- NiAs-type NiTe: r2SCAN average volume per atom 18.5 Å³/atom [measured: volume = 18.45 Å³/atom (diffraction)]
- HfTi2V6Mn3 [No. 71], biaxially strained by -3.6% in the (001) plane: r2SCAN (remark: without LO-TO splitting) highest Γ-point phonon frequency 326 1/cm
- Ru(0001) deposited on SrHfO3(001): r²SCAN+rVV10 interfacial spacing d 1.68 Å
- Na2SO3 [P-3], (11-22) surface: r2SCAN (remark: perhaps lowered by a distortion) specific surface energy 0.46 J/m^2
- InGa2Al10Sb11As2 [No. 5]: r2SCAN calculated minimum direct band gap 1.39 eV
- (1 0 -2) P2O5 surface [No. 15]: r2SCAN specific surface energy 0.60 J/m^2
- double perovskite Sr2CuTeO6: r2SCAN electron effective mass in the ab plane 5.5 m_e, electron effective mass along c 34 m_e
- ordered Hg0.2Cd0.8S [No. 160]: HSE06 + SOC intrinsic electrical conductivity in the a direction divided by the relaxation time at 900 K 0.00047 ×10¹⁸ per Ω m s
- AuPS2 [No. 8]: r²SCAN+rVV10 average volume per atom 21.7 Å³/atom
- P42/mnm SnO2(100) on Pnnm RuP2(010): r²SCAN+rVV10 with HSE06 band edges valence-band offset (film minus the substrate) -1.96 eV, conduction-band offset (film minus the substrate) -0.15 eV
- Ag2CdSiTe2Se2 [C2], (100) surface: r²SCAN+rVV10 surface semilocal ionization energy 5.18 eV, CBM depth below vacuum (semi-local functional) 4.08 eV
- epsilon-Fe2O3: r²SCAN+U elastic shear modulus 65.6 GPa, Young's modulus 176 GPa, Poisson coefficient 0.34, mass density 4.97 g/cm^3, modulus of hydrostatic compression 185 GPa, elastic anisotropy index Aᵁ 0.16 [measured: Fe2O3 (epsilon, orthorhombic, Pna21): bulk modulus = 173 GPa (nanostructure, synchrotron powder XRD in diamond anvil cell); Fe2O3 (hematite, R-3c): shear modulus = 91 GPa (298 K), Young's modulus = 275 GPa, Poisson's ratio = 0.28 (isotropic polycrystalline average), density = 5.2 g/cm³ (298 K)]
- (1 0 0) Ba2SmReO6 surface [No. 225], outermost layer O, subsurface 2 Ba and, on the other side, outermost layer SmReO4, subsurface O: r2SCAN mean E_surf 1.06 J/m^2, mean tensile surface stress averaged over in-plane directions 1.2 N/m
- Ti2Rh [No. 139]: r2SCAN 3d-projected local density of states at the Fermi level per eV per titanium atom 0.41, 4d-projected local density of states at the Fermi level per eV per rhodium atom 0.16
- Cs2Al2As2O7 [Imm2]: r2SCAN position of the strongest Raman peak 503 1/cm, area percentage of the strongest Raman peak 30, Raman efficiency of the strongest peak 39 ×10⁻⁹ per cm per sr, total Raman scattering efficiency 130 ×10⁻⁹ per cm per sr, isotropic average of the electronic dielectric tensor 2.79
- LaMg4Zn8 [No. 139]: r2SCAN enthalpy of formation -0.23 eV/atom